We ran DFT (r2SCAN) on the Ti-Fe-Zn compound Ti3Fe2Zn3 (space group P-62m) and found that its energy above the ground-state hull is 125 meV/atom, its cohesive energy (E_coh) is 3.61 eV per atom, its DOS at EF is 0.72 per eV per atom, its Sommerfeld constant without mass enhancement is 13.60 mJ/(mol K²) and its theoretical density is 6.44 g/cc.
When cotunnite-type CaF2 is calculated with DFT-PBEsol, the min. optical phonon freq. at Γ (imag. as negative) is 85.02 1/cm, the average linear CTE at 300 K is 20.06 ppm/°C, the mean Gruneisen parameter ⟨γ⟩ (300 K) is 1.565, the molar heat capacity at constant pressure and 300 K is 67.62 J/(mol K) and the entropy at 298.15 K is 72.84 J/(mol K). In experiments on CaF2 (Fm-3m), the Grüneisen parameter is 1.83 (298 K) and the heat capacity is 16 cal/(mol K) (273 to 303 K, average over range). In experiments on CaF2 (fluorite, Fm-3m), the linear thermal expansion coefficient is 18.85 10⁻⁶/K and the standard entropy is 68.9 J/(mol K) (298 K).
We ran PBEsol+DMFT on Hf1 S5 Se1 Ti2 (space group P3m1) and found that its Sommerfeld coefficient is 1.062 mJ/(mol K²).
We ran PET-MAD, harmonic, at constant volume, on a structure that the potential relaxed and DFT didn't on ScNi4Si3 (space group Amm2) and found that its harmonic heat capacity at 298 K by a learned potential is 175.2 J/(mol K).
We ran DFT (r2SCAN) on the tantalum vanadium boride Ta3V3B4 (space group Amm2) and found that its energy above the ground-state hull is 26 meV/atom, its cohesive energy (E_coh) is 7.05 eV per atom, its DOS at EF is 0.30 per eV per atom, its Sommerfeld constant without mass enhancement is 7.0 mJ/(mol K²), its theoretical density is 10.95 g/cc and its spin-orbit-corrected formation energy per atom is -0.788 eV per atom.
When the gold tin telluride Au2SnTe3 (space group P-3m1) is calculated with r2SCAN+rVV10, the energy above the ground-state hull is 53 meV/atom, the cohesive energy (E_coh) is 3.20 eV per atom, the DOS at EF is 0.39 per eV per atom, the Sommerfeld constant without mass enhancement is 5.52 mJ/(mol K²), the theoretical density is 9.61 g/cc and the spin-orbit-corrected formation energy per atom is -0.089 eV per atom.
We ran r2SCAN+rVV10 on the strontium silver bismuth arsenide Sr2Ag2BiAs (space group P-6m2) and found that its energy above the ground-state hull is 36 meV/atom, its cohesive energy (E_coh) is 3.42 eV per atom, its DOS at EF is 0.017 per eV per atom, its Sommerfeld constant without mass enhancement is 0.24 mJ/(mol K²), its theoretical density is 6.90 g/cc and its spin-orbit-corrected formation energy per atom is -0.772 eV per atom.
When the Ba-Mg-In compound BaMg3In2 (space group P6_3/mmc) is calculated with DFT (r2SCAN), the energy above the ground-state hull is 54 meV/atom, the cohesive energy (E_coh) is 2.29 eV per atom, the DOS at EF is 0.50 per eV per atom, the Sommerfeld constant without mass enhancement is 7.02 mJ/(mol K²) and the theoretical density is 4.21 g/cc.
We ran r2SCAN+rVV10 on the barium yttrium silver telluride BaYAgTe3 (space group Cmcm) and found that its 50 K vibrational entropy is 54.0 J/(mol K), its 100 K vibrational entropy is 127.8 J/(mol K), its 200 K vibrational entropy is 222.0 J/(mol K), its 298 K vibrational entropy is 280.2 J/(mol K), its 600 K vibrational entropy is 383.4 J/(mol K) and its 1000 K vibrational entropy is 459.6 J/(mol K).
We ran DFT (r2SCAN) on ordered Zr1.5Ti0.5Sb (space group Immm) and found that its energy above the ground-state hull is 0.0 meV/atom, its cohesive energy (E_coh) is 5.22 eV per atom, its DOS at EF is 0.35 per eV per atom, its Sommerfeld constant without mass enhancement is 2.49 mJ/(mol K²), its theoretical density is 7.20 g/cc and its spin-orbit-corrected formation energy per atom is -0.749 eV per atom.
When Cr2TaS6 (space group C2/m) is calculated with r2SCAN+rVV10, the energy above the ground-state hull is 64 meV/atom, the cohesive energy (E_coh) is 4.76 eV per atom, the DOS at EF is 0.30 per eV per atom, the Sommerfeld constant without mass enhancement is 6.39 mJ/(mol K²), the theoretical density is 4.60 g/cc and the spin-orbit-corrected formation energy per atom is -0.952 eV per atom.
We ran DFT (r2SCAN) on the lanthanum copper gallium silicide LaCuGa2Si (space group Imm2) and found that its energy above the ground-state hull is 51 meV/atom, its cohesive energy (E_coh) is 4.18 eV per atom, its DOS at EF is 0.25 per eV per atom, its Sommerfeld constant without mass enhancement is 2.90 mJ/(mol K²) and its theoretical density is 6.63 g/cc.
When T′-La2CuO4 (space group I4/mmm) is calculated with PBEsol+DMFT, the Sommerfeld coefficient is 2.702 mJ/(mol K²).
When the AuSn4 crystal is calculated with DFT (r2SCAN), the volume change vs. the unreacted elements is -0.192 %, the enthalpy of formation is -34.60 kJ/mol, the signed distance to the convex hull of competing phases (negative if stable) is 15.0 kJ/mol, the Young's modulus of elasticity is 40.3 GPa, the volume modulus of elasticity is 61 GPa and the modulus of elasticity in shear is 14 GPa.
When In2AsP (space group P-4m2) is calculated with r2SCAN+rVV10, harmonic, the highest phonon frequency from r2SCAN with van der Waals corrections is 329 1/cm, the phonon entropy at 298 K from r²SCAN with van der Waals corrections is 140.0 J/(mol K), the r2SCAN+vdW most imaginary phonon frequency (negative, or 0 if there are no imaginary modes) is 0 1/cm, the RMS displacement of In along one axis at 0 K (r2SCAN) is 0.0413 angstrom, the average force constant of the In atoms from the r2SCAN meta-GGA is 137 N/m and the square root of the one-axis MSD of indium atoms at 298 K from vdW-corrected r²SCAN is 0.1066 angstrom.
When Ca1 Cr2 O10 P2 (space group Fddd) is calculated with r2SCAN+U, the energy above the ground-state hull is 20 meV/atom, the DOS at EF is 0.10 per eV per atom, the Sommerfeld constant without mass enhancement is 3.5 mJ/(mol K²) and the theoretical density is 3.78 g/cc.